Computed values

- BaS (P63/mmc): r2SCAN meta-GGA r2SCAN gap without SOC 2.28 eV; vs expt.: BaS (Fm-3m): optical gap 3.88 eV (at an unstated temperature)
- orthorhombic germanium selenide: r2SCAN meta-GGA r2SCAN gap without SOC 1.05 eV; vs expt.: band gap 1.08 eV (indirect)
- RbAcSe2 (R-3m): r2SCAN meta-GGA r2SCAN gap without SOC 2.87 eV
- Ba2YScS5 (Cmc21): r2SCAN meta-GGA r2SCAN gap without SOC 2.20 eV
- TlAgMg2S4 (No. 121): r2SCAN meta-GGA r2SCAN gap without SOC 1.41 eV
- CsAuO (No. 139): r2SCAN meta-GGA r2SCAN gap without SOC 1.61 eV
- C21H36O8 (No. 1): r2SCAN meta-GGA r2SCAN gap without SOC 5.09 eV
- NaSbBr2Cl4 (No. 84): r2SCAN meta-GGA r2SCAN gap without SOC 1.99 eV